First-principles data

[DFT (r2SCAN)] CuAu-ordered CuInS2 (space group P-4m2), +1% biaxial strain in the (100) plane: lattice constant c = 5.543 Å, density = 4.688 g/cm³, mean distance to the nearest neighbour = 2.366 Å, shortest distance from S to its first shell of neighbours = 2.321 Å, longest distance from S to its first shell of neighbours = 2.500 Å, strain normal to the (100) plane = -0.786 % [measured: unstrained CuInS2 (roquesite, I-42d): density = 4.8 g/cm³; unstrained CuInS2 (P-4m2): a = 3.932, c = 5.498 Å (single crystal, single-crystal X-ray diffraction)]
[DFT (r2SCAN)] Y3NCl6 (space group P-1): electron effective mass = 3.90 m_e
[r2SCAN+U] Cr(SeO3)F (space group P-1): distance to the next valence band of its spin = 0.01 eV
[r2SCAN+rVV10] Pnna GeAsSe(001) on Pna21 ZnSiN2(010): work of separation = 0.649 J/m², shortest distance across = 2.55 Å, interface dipole = -1.01 eV
[r2SCAN+rVV10] C5H4AgN2O6Re (space group P2_1/c): elastic constant (C11) = 32.9 GPa, elastic constant (C12) = 18.7 GPa, elastic constant (C13) = 23.3 GPa, elastic constant (C22) = 22.4 GPa, elastic constant (C23) = 13.3 GPa, elastic constant (C33) = 59.5 GPa
[HLE16] orthorhombic-II HfO2, (010) surface, 9.9 Å film: surface electron affinity = 5.15 eV [measured: HfO2 (phase not stated): surface electron affinity = 2.7 eV]
[revTPSS] δ-Ni3Sb: density = 9.93 g/cm³, states at Fermi level = 0.71 per eV per atom
[r2SCAN+rVV10] Ta2VSe4S2 (space group R3m) (remark: metallic, and in good metals electrons carry most of the heat): bulk over shear modulus = 1.74, longitudinal sound speed = 3.49 km/s, transverse sound speed = 1.99 km/s, mean sound speed = 2.21 km/s, Debye temperature = 239 K, minimum lattice thermal conductivity = 0.55 W/(m K)